Calculated properties

InNb2Rh2Sb [I-42d, tetragonal] | PBEsol | average volume per atom 19.1 Å^3/atom
Cu2MgSiSeTe3 [Cm] | HSE06 | average volume per atom 26.5 Å^3/atom
AuRuTi4 [P4/mmm, tetragonal], +3.6% uniaxial deformation along [001] | MS-PBEl | average volume per atom 16.3 Å^3/atom
Ga6MnSm2 [Fm-3m, cubic] | r²SCAN | average volume per atom 19.0 Å^3/atom
Cd5OSe4 [I-4m2] | PBEsol | average volume per atom 25.0 Å^3/atom
CoFe4V [P3m1, trigonal] | r²SCAN | average volume per atom 11.9 Å^3/atom
Cl9Cs3Lu2 [R-3c, rhombohedral] | r2SCAN+rVV10 | average volume per atom 30.4 Å^3/atom
F10Na4Sn3 [C2/c, monoclinic] | r²SCAN | average volume per atom 17.2 Å^3/atom; vs measured: volume 18.19 Å³/atom (diffraction)
L12 Pt3Ge [Pm-3m] | PBEsol | average volume per atom 15.0 Å^3/atom
Mg2O8V3 [C2/m, monoclinic] | MACE-MPA-0 (machine-learned potential) | average volume per atom 11.1 Å^3/atom
CuGe2Ti [P4/nmm, tetragonal] | r²SCAN | average volume per atom 14.9 Å^3/atom
strontium hexafluorozirconate [Fm-3m, cubic] | LDA | average volume per atom 20.7 Å^3/atom
Ga4InP3Sb2 [R3m, rhombohedral] | HSE06 | average volume per atom 24.8 Å^3/atom
Nb2RhTe4 [C2/m, monoclinic] | r²SCAN | average volume per atom 23.3 Å^3/atom
C3Ge4Si5 [Cm, monoclinic] | r²SCAN | average volume per atom 19.3 Å^3/atom
silver bismuth disulfide [R-3m, rhombohedral] | r²SCAN | average volume per atom 22.2 Å^3/atom; vs measured: AgBiS2 (P-3m1): volume 22.79 Å³/atom (diffraction)